First-principles data

film of CuAu(101) on zinc blende-structured BAs(110); r2SCAN+rVV10 (remark: this method failed its lab check); interface separation energy: 1.94 J/m^2; work of adhesion W_ad (at most 2γ_metal): 1.94 J/m^2; contact angle θ: 68 deg
CaZnGaAl2 in I4mm; r²SCAN; wavelength of the dip in reflectivity: 440 nm; reflectance at the local minimum of the reflection spectrum: 56 %
SnSiP3 in Pnma, #62; r²SCAN; resistivity × MFP, worst axis: 39.3 ×10⁻¹⁶ Ω m²
Cs3NpCl8 in Cc, #9; r2SCAN+U; 5p-projected electron count per Cs site in the occupied bands: 6.0; DOS-weighted average of E − E_VBM over occupied Cs 5p states: -6.24 eV; 6d-projected electron count per Np site in the occupied bands: 2.4; 5f-projected electron count per Np site in the occupied bands: 3.7; DOS-weighted average of E − E_VBM over occupied Np 5f states: -1.71 eV; 3p-projected electron count per Cl site in the occupied bands: 5.4
ordered Sc4.5In1.5N in P-3m1, #164; r²SCAN; DOS within ~0.4 eV of E_F: 0.797 states/eV per atom
NbVRh6 in P-6m2, on the lattice of NbVNi6; HSE; calculated energy gap: 0.0 eV
SnGe5 in P3m1, #156; GGA-PBEsol; volume per atom: 25 Å^3/atom
HfNi2Si2 in I4/mmm, #139; PBEsol + spin-orbit coupling; electron-phonon coupling strength: 0.29; partial λ of the lowest three phonon branches relative to λ_tot: 31 %; T_c: 0.00 K; T_c (anisotropic): 0.00 K; γ (with electron-phonon mass enhancement): 7.4 mJ/(K² mol of formula units); spin-summed density of states at the Fermi energy: 0.49 per eV per atom
CsCl-type LaTl in Pm-3m, (111) surface; r2SCAN+rVV10; work function: 3.4 eV
NdCuIn in P-62m, (0001) surface, ending in Cu2In3 over Nd3Cu and, on the other side, ending in Nd3Cu over Cu2In3; r²SCAN; mean specific surface energy: 1.26 J/m^2; mean tensile surface stress averaged over in-plane directions: 0.7 N/m
alpha-Ba2ZrF8, (001) facet, top layer F, then 2 F, from the bulk band edges; r²SCAN; surface ionization potential: 8.2 eV
Ti2MoFe5B2 in P4/mbm, #127; r²SCAN; fraction of incident sunlight absorbed by an opaque specimen: 39 %; light transmittance τ_v of a 10 nm layer: 9 %; energy width ΔE of the hyperbolic window: 0.00 eV; absorptive part ε_2 of the interband dielectric function averaged from 800 to 2500 nm: 27
Sr3Ga4Sn4 in Immm, #71; r²SCAN; Im ε_inter at ħω = 3 eV: 16; Im ε_inter at ħω = 5 eV: 5.8
BaCa2 in Fd-3m, #227; r²SCAN; distance between nearest calcium atoms: 3.84 Å; d_NN(Ba–Ca): 4.50 Å
Ti3CoNi2Si3 in P3m1, #156; r²SCAN; a: 3.793 Å; lattice parameter c: 10.43 Å; calculated density: 5.167 g/cc; mean distance to the closest neighbouring atom: 2.352 Å
Cs2CdGeTe4 in Fddd, #70; r2SCAN+rVV10; total magnetic moment per atom: 0.0 Bohr magnetons per atom
AgCuIn2S4 in I-4; GGA-PBEsol; Γ-point frequency of the computational cell's topmost phonon branch: 315.4 cm^-1
LaPtP in I41md; r²SCAN; volume-normalized absorption cross section of a small nanosphere in water (400–700 nm): 13 μm²/μm³; volume-normalized absorption cross section of a small nanosphere in water (700–1350 nm): 5.4 μm²/μm³
C6FI2N3O6 in C2, #5, at 1 GPa; r2SCAN+D3(BJ); calculated energy gap: 2.0 eV
NiMnFeO4 in Imma, #74; r2SCAN+U; total magnetic moment per atom: 0.1 Bohr magnetons per atom
KLiMnCl6 in P312, #149; SCAN+rVV10 (remark: doubtful); hole effective mass (harmonic mean over directions): 5.096 m_e
Sb2O3 in Pccn, #56, O_i defect; DD-RSH-CAM (remark: further charges may be stable); E(2−/0) - E_VBM: 2.09 eV; E_CBM - E(2−/0): 1.76 eV
C6H10O5 in C2; r2SCAN + spin-orbit coupling; spin-orbit-induced spin splitting in the valence band: 0.00 meV; CB spin splitting: 0.00 meV
LiYCu2P2 in P-3m1, #164; r²SCAN; absorptive part ε_2 of the interband dielectric function averaged from 800 to 2500 nm: 10
CuAu-I ordered In0.5Ga0.5As in P-4m2, #115; TASK; calculated direct band gap: 0.811 eV; vs experiment: In0.5Ga0.5As (alloy, F-43m): band gap = 0.72 eV (polycrystal, 300 K, direct, n = 5e16 to 2.5e18 cm-3, photoconductivity)
C4F6 in R-3m, #166; TASK; calculated direct band gap: 7.191 eV
LiSbF6 in R-3, #148, at 300 K; r²SCAN; median phonon mean free path for heat conduction: 11 nm; median group velocity of heat-carrying phonons: 2.0 km s⁻¹; median relaxation time of heat-carrying phonons: 4.9 ps
La2PtZn in Amm2, #38; PET-OMAD-S (machine-learned potential) (remark: doubtful: it relaxed to a cell whose proportions differ from the given one's by over 8%); wavenumber of the lowest-lying optical phonon at the Brillouin zone centre (negative if imaginary): 66.17 cm^-1
NiPt3B2 in C2/m; r²SCAN; volume per atom: 12 Å^3/atom
rock-salt TiC in Fm-3m, +0.5% uniaxial strain along [110]; HSE; volume per atom: 10 Å^3/atom; vs experiment: unstrained TiC (Fm-3m): volume = 10.13 Å³/atom (diffraction)
Cu2SeCl2 in C2/c, #15; HSE; calculated energy gap: 0.0 eV
TiP2S6 in Fdd2, at 600 K; r²SCAN; third- to second-order force ratio F_3/F_2 in percent at classical thermal displacements: 24; percentage contribution of four-phonon processes to the scattering of heat-carrying phonons: 29; coherence contribution to lattice thermal conductivity in percent: 20